Calculated properties

According to r²SCAN+rVV10, the (105) α-Si2Th surface has a workfunction of 3.65 eV. According to r²SCAN, BH4Na (space group F-43m, no. 216) has a volume per atom of 10.2 Å³ per atom. According to PBEsol, CrBe4Al intermetallic (space group R3m, no. 160) has a max. atomic moment of 1.40 μB, a saturation magnetisation μ_0M_s of 0.00 T, an absolute spin polarisation at the Fermi level of 0.0 % and an energy change from FM to the most stable non-FM ordering of -15 meV per magnetic atom. According to r²SCAN+rVV10, AuC3HgN3Tl (space group C2/m, no. 12) has a calculated density of 6.65 g/cm3 and a cohesive energy (E_coh) of 4.58 eV atom⁻¹. At the PBE level, the zirconium tantalum carbide ZrTaC2 (space group P4/mmm, no. 123) shows a N(E) within ~0.2 eV of EF of 0.288 states/eV per atom, a mean carrier speed at the Fermi energy of 7.383 10⁵ m/s, a direction-averaged Drude plasma frequency of 6.283 eV, an in-plane Drude plasma frequency of 6.171 eV, a c-axis Drude plasma frequency of 6.503 eV and a ⟨ρλ⟩ (orientational average) of 9.982 10⁻¹⁶ Ω m². According to r²SCAN, Rb2Yb2Pt7 (space group R-3m) has a magnetic moment per atom of 0.06 Bohr magnetons per atom. At the LDA level, AlB2N2P (space group I-4m2, no. 119) (+2.4% (001) biaxial strain) shows a volume per atom of 9.4 Å³ per atom. According to PBE, the niobium cobalt boride NbCo3B2 (space group P6/mmm, no. 191) has a magnetic moment per atom of 0.00 Bohr magnetons per atom. According to r²SCAN, CrRhPt2 intermetallic (space group P4/mmm, no. 123) has an E_f of -0.29 eV atom⁻¹. At the PBE+D3(BJ) level, MoWS2Se2 (space group P-6m2) (1 + 1 superlattice) (remark: doubtful) shows a total (electronic + ionic) dielectric constant of 13.5. At the PBE level, ordered TiTa0.5Nb1.5 (space group P4mm, no. 99) shows a bulk modulus of 145 GPa. According to HSE06, the rubidium potassium oxide RbKO (space group R-3m, no. 166) has a computed electronic band gap of 2.96 eV. At the r²SCAN level, the vanadium titanium carbide VTiC (space group R3m, no. 160) (constrained to the ZrTiC lattice) shows a ρ0λ within the basal plane of 9.343 10⁻¹⁶ Ω m² and a product of resistivity and electron mean free path along the c direction of 10.14 10⁻¹⁶ Ω m². At the PBE+D3(BJ) level, BiInSb2Te6 (space group R3m) (at 2 GPa) shows a length of lattice vector a of 4.249 Å, a length of lattice vector c of 58.12 Å, a calculated density of 7.305 g/cm3 and a mean NN distance of 2.998 Å. According to r²SCAN+U, the sodium barium vanadium oxide NaBaVO4 (space group P3, no. 143) has an E_f of -2.76 eV atom⁻¹. According to rev-vdW-DF2, a nanosheet of rhombohedral graphite (C) (space group R-3m, no. 166) (layer count 2) has a cleavage energy Ecl of 0.38 J/m². According to HSE06, ordered AlAs0.5Sb0.5 (space group P-4m2, no. 115) has a computed electronic band gap of 1.42 eV. At the PBEsol level, the hafnium zirconium titanium nitride HfZrTiN3 (space group I4mm, no. 107) shows a product of resistivity and electron mean free path along the c direction of 16.64 10⁻¹⁶ Ω m². According to r²SCAN+U+rVV10, spinel Co3O4 has an E_f of -1.29 eV atom⁻¹. Experimentally, it has a formation enthalpy of -892 kJ/mol (298 K, thermochemical tables). According to r²SCAN, NbBe2B2 (space group P4/mbm) has a volume per atom of 9.3 Å³ per atom. According to HSE06, h-BN has a computed electronic band gap of 4.95 eV. As measured, BN (P63/mmc) has a band gap of 6.4 eV (hexagonal, approximate). According to PBE, the potassium cerium nickel arsenide KCeNi2As2 (space group P-3m1, no. 164) has a calculated density of 5.64 g/cm3, a ΔE vs. competing phases of 18 meV atom⁻¹, a cohesive energy (E_coh) of 4.14 eV atom⁻¹ and a total DOS at the Fermi energy of 0.59 per eV per atom. According to HSE06, sillimanite (Al2O5Si) has a volume per atom of 10.4 Å³ per atom. Experimentally, it has a volume of 10.37 Å³/atom (diffraction). At the PBE level, Br10Pb7S2 (space group Pm, no. 6) (treated as non-magnetic) shows a computed direct band gap of 2.17 eV. When Br10Pb7S2 (P63/m) is measured, the optical gap is 2.0 eV (single crystal, 298 K, approximate value, reflectance). According to HSE06, a nanosheet of lead selenide PbSe has a computed electronic band gap of 2.56 eV. According to HSE06@PBE, a neutral Al-on-In antisite defect (site 1 of 3) in ordered In0.5Al0.5Se (space group Cm, no. 8) (36 atoms per supercell) has a computed maximum gap around the Fermi energy of 1.810 eV and a computed E_LUMO − E_HOMO of 1.810 eV. At the a learned potential, Reuss's bound at 300 K, on a structure that the potential relaxed and DFT didn't level, the strontium ruthenium antimonide SrRu4Sb12 (space group Im-3, no. 204) shows a Reuss-averaged bulk modulus BR at 300 K (ML potential) of 101.1 GPa. At the PBE level, Rb2NaBiF6 (space group Fm-3m) shows a magnetic moment per atom of 0.00 Bohr magnetons per atom. According to r²SCAN+rVV10, InS2Tl-II has an E_f of -0.71 eV atom⁻¹. At the r²SCAN level, Br2O3Sr2Te (space group P1, no. 1) shows a computed direct band gap of 4.34 eV. According to HSE06, Tl3AgI4 (space group I-43m) has a computed electronic band gap of 2.37 eV. At the HSE06 level, MoO2Cl2 (space group Pna21) shows a computed electronic band gap of 3.51 eV.